{"formula": "Ta2Se", "sg": "P4/nmm", "xc": "Eliashberg theory (on r2SCAN's linear response, with PBEsol's spin-orbit correction)", "Sommerfeld coefficient γ (r2SCAN, SOC-corrected where applicable) [mJ/(mol K²)]": 10.42, "T_c (anisotropic Eliashberg, r2SCAN, any SOC correction included) [K]": 7.0, "electron-phonon coupling strength": 0.89, "superconducting transition temperature from isotropic Eliashberg theory [K]": 6.4, "spread of the SC gap Δ(k) over the FS (r2SCAN, incl. any SOC correction) [%]": 41, "London magnetic penetration depth of the defect-free crystal (r2SCAN plus any SOC correction) [nm]": 127, "measured": "Sommerfeld coefficient = 12.39 mJ/(mol K²) (from the low-temperature heat capacity, on a polycrystal), electron–phonon coupling constant = 0.61 (layered tetragonal, tP6, ceramic, by McMillan's formula, heat capacity with McMillan equation), superconducting temperature = 3.8 K (by susceptibility, resistivity and heat capacity, on a polycrystal)"}